r2SCAN predicts that ZnSeO₃ (space group P2₁/c) has an average Zn vibrational frequency ωav of 173 cm-1, an average Se vibrational frequency ωav of 257 cm-1 and an average O vibrational frequency ωav of 436 cm-1. SevenNet-0 (machine-learned potential) predicts that the neutral chromium vacancy (V_Cr) in CaCr₂B₆ (space group Immm) (27-atom supercell, referenced to the pure elements) has an E_form of 3.0 eV. r2SCAN predicts that CaSnO₂S (space group P4mm) has a Vzz(Ca) of 0.63 ×10²¹ V/m², a η of the EFG at Ca of 0.00, a magnitude of CQ(Ca) of 0.621 MHz, a maximum calcium nuclear quadrupole resonance (NQR) frequency of 0.133 MHz, a Vzz(Sn) of -0.37 ×10²¹ V/m² and a η of the EFG at Sn of 0.00. r2SCAN predicts that Y₄CoPd₃ (space group Pmm2) has a mean net atomic charge of Y from Bader analysis of 1.58 e, a mean net atomic charge of Co from Bader analysis of -1.43 e and a mean net atomic charge of Pd from Bader analysis of -1.64 e. r2SCAN predicts that NiIr3Si2 (space group Pmc21) has an orbital-resolved DOS at EF for Ni 3d (eV⁻¹ per Ni atom) of 0.73, an orbital-resolved DOS at EF for Ir 5d (eV⁻¹ per Ir atom) of 0.65 and an orbital-resolved DOS at EF for Si 3p (eV⁻¹ per Si atom) of 0.13. LDA predicts that Mn₂Ir₃Ge (space group P3̄m1) (at p = 6 GPa) has a calculated band-gap energy of 0.0 eV. HSE06 predicts that omega-Nb (space group P6/mmm) (+3% uniaxial strain along [1-100], other dimensions held) has a minimum optical phonon frequency ω_min at the Γ point (imaginary modes negative) of -155.6 cm-1. r2SCAN predicts that CuNi₂Co₃S₈ (space group R3m) has an average Bader volume per Cu atom of 12.8 Å³, an average Bader volume per Ni atom of 10.9 Å³, an average Bader volume per Co atom of 9.0 Å³ and an average Bader volume per S atom of 18.1 Å³. r2SCAN+rVV10 with HSE06 band edges predicts that an arsenic-for-sulfur substitution (As_S) in Nb₂S₉ (space group P1̄) (most favourable growth environment for this defect, position 2i, (x, y, z) = (0.01, 0.58, 0.79)) has a formation energy at the VBM for charge state -1 of 1.37 eV. PET-MAD-S 1.6 (machine-learned potential) gives InGa4AsSb4 (space group Imm2) an average volume per atom of 29 Å³/atom. PBEsol predicts that TiGeO₄ (space group Pmc2₁) has an incompressibility of 22 GPa. r2SCAN+rVV10 gives Cu₃Sn (space group P6₃/mmc) an average volume per atom of 14 Å³/atom. In the lab, Cu3Sn (Cmcm) shows a volume of 14.29 Å³/atom (293 K, diffraction). r2SCAN+U+rVV10 gives TlVAsI₆ (space group P312) an average Bader volume per Tl atom of 32.6 Å³, an average Bader volume per V atom of 13.3 Å³, an average Bader volume per As atom of 18.5 Å³ and an average Bader volume per I atom of 46.5 Å³. r2SCAN predicts that FeRh₄Ge₂ (space group R3̄m) has a single-crystal elastic constant C11 of 324 GPa, a single-crystal elastic constant C12 of 148 GPa, a single-crystal elastic constant C13 of 145 GPa, a single-crystal elastic constant C33 of 308 GPa, a single-crystal elastic constant C44 of 79.4 GPa and a single-crystal elastic constant C14 of 7.1 GPa. r2SCAN predicts that a disordered solid solution of Y₁.₅Gd₀.₅BiO₂ (space group I4/mmm) has an average magnitude of the local Gd spin moment (atomic spheres) of 6.84 μ_B. r2SCAN with HSE06 band edges gives In on Rb's site in Rb2In2(Te4O10)(TeO3)2 (space group P-1) (in the growth that favours it most) (remark: further charges may be stable) a defect formation energy with EF halfway between the VBM and CBM of 2.47 eV. r2SCAN with HSE06 band edges predicts that P on Si's site in Cu2SiS3 (space group Cmc21) (in the growth that favours it most) has a formation energy at the VBM for charge state +1 of 1.43 eV, a formation energy at the VBM for charge state 0 of 2.20 eV and a formation energy at the VBM for charge state -1 of 3.07 eV. r2SCAN+rVV10 predicts that tetragonal TaO₂(110) grown on orthorhombic K₂PtS₂(011) has a shortest nearest-neighbour distance across the interface of 2.46 Å and an interfacial dipole shift of 1.70 eV. r2SCAN predicts that ZrFeCoSn (space group F4̄3m) has a maximum local spin magnetic moment μ_spin within a sphere of 1.90 μ_B. r2SCAN+rVV10 predicts that C₁₄H₁₂ClN₃OS (space group P1̄) has a first-neighbor distance r(H–N) of 1.03 Å, a first-neighbor distance r(C–H) of 1.08 Å, a first-neighbor distance r(C–O) of 1.21 Å, a first-neighbor distance r(C–N) of 1.33 Å, a NN C–C separation of 1.38 Å and a first-neighbor distance r(C–S) of 1.67 Å. HSE06 with spin–orbit coupling predicts that mobile holes (h⁺) in In₂AlN₃ (space group Cmc2₁) has a Seebeck coefficient at 600 K and a carrier concentration of 1e+18 cm⁻³ of 740 μV K⁻¹, a Seebeck coefficient at 600 K and a carrier concentration of 1e+19 cm⁻³ of 542 μV K⁻¹, a Seebeck coefficient at 600 K and a carrier concentration of 1e+20 cm⁻³ of 346 μV K⁻¹ and a Seebeck coefficient at 600 K and a carrier concentration of 1e+21 cm⁻³ of 169 μV K⁻¹. r2SCAN predicts that laffittite (AgHgAsS₃) (remark: signs depend on the cell's orientation) has a NLO coefficient d12 of -44.5 pm/V, a NLO coefficient d33 of -40.6 pm/V, a NLO coefficient d11 of 24.9 pm/V, a NLO coefficient d31 of 23.3 pm/V, a NLO coefficient d32 of 22.3 pm/V and a NLO coefficient d13 of 12.3 pm/V. PBEsol predicts that Nb₄VGe₃ (space group I4/mcm) has an enthalpy of formation of -0.6 eV/atom. r2SCAN gives RbVO₂(IO₃)₂ (space group P1̄) (T = 300 K) a phonon thermal conductivity (κph) of 0.87 W m-1 K-1, an isotope-pure lattice thermal conductivity (LTC) of 0.87 W m-1 K-1, a lattice thermal conductivity at a crystallite size of 100 nm of 0.80 W m-1 K-1, a lattice contribution to the thermal diffusivity of 0.45 mm²/s, an isochoric heat capacity per unit volume of 1.94 MJ/(m³ K) and a heat-capacity-weighted phonon–phonon linewidth in per cent of frequency of 4.1. r2SCAN with spin–orbit coupling predicts that negative charge carriers (e⁻) in Ca₂Pd₂Ge (space group Fdd2) (remark: The undoped crystal's own electrons and holes change the coefficient by 10 μV/K or more up to 10²¹ per cm³ at 300 K, up to 10²¹ at 600 K and up to 10²¹ at 900 K, and the second set's often at heavier doping and lower temperature too. Those values hang on the overlap, and on giving electrons and holes the same relaxation time. HSE06 gives these bands no gap) has a Seebeck coefficient at 300 K and a carrier concentration of 1e+18 cm⁻³ of -12 μV K⁻¹, a Seebeck coefficient at 300 K and a carrier concentration of 1e+19 cm⁻³ of -12 μV K⁻¹, a Seebeck coefficient at 300 K and a carrier concentration of 1e+20 cm⁻³ of -15 μV K⁻¹ and a Seebeck coefficient at 300 K and a carrier concentration of 1e+21 cm⁻³ of -26 μV K⁻¹. HSE06 gives CoAl₂TeO₈ (space group Cmmm) a calculated band-gap energy of 1.8 eV. r2SCAN+rVV10 predicts that Ta₂S₈I (space group I422) has a mean net atomic charge of Ta from Bader analysis of 1.96 e, a mean net atomic charge of S from Bader analysis of -0.45 e and a mean net atomic charge of I from Bader analysis of -0.33 e. r2SCAN+rVV10 gives Cd(H2PO4)2·2H2O (space group P21/c) a single-crystal elastic constant C11 of 59.1 GPa, a single-crystal elastic constant C12 of 37.2 GPa, a single-crystal elastic constant C13 of 34.8 GPa, a single-crystal elastic constant C22 of 93.7 GPa, a single-crystal elastic constant C23 of 49.2 GPa and a single-crystal elastic constant C33 of 78.1 GPa. r2SCAN with spin–orbit coupling predicts that negative charge carriers (e⁻) in Sr₂Cu₂ZnO₂Se₂ (space group I4/mmm) has a Seebeck coefficient at 600 K and a carrier concentration of 1e+18 cm⁻³ of -369 μV K⁻¹, a Seebeck coefficient at 600 K and a carrier concentration of 1e+19 cm⁻³ of -183 μV K⁻¹ and a Seebeck coefficient at 600 K and a carrier concentration of 1e+20 cm⁻³ of -59 μV K⁻¹. r2SCAN+rVV10 gives CsTl4Sb2 (space group R-3m) a spin polarization of the current (negative for minority spin) of 0.00 %, a Fermi velocity (RMS average) of 6.15 10⁵ m/s, a lowest intraband plasma frequency over all polarization directions of 1.20 eV, an electron mean free path–resistivity product λρ_0 of 28.6 10⁻¹⁶ Ω m², a ρλ figure of merit along the optimum axis of 20.5 10⁻¹⁶ Ω m² and a highest ρλ among the transport axes of 138.3 10⁻¹⁶ Ω m². DD-r2SCANH predicts that Cu₄Al₂InBS₈ (space group C2) has a calculated lowest direct bandgap of 2.752 eV. HSE06 predicts that BaSrCaMoO₆ (space group F4̄3m) has a calculated smallest direct gap of 3.50 eV.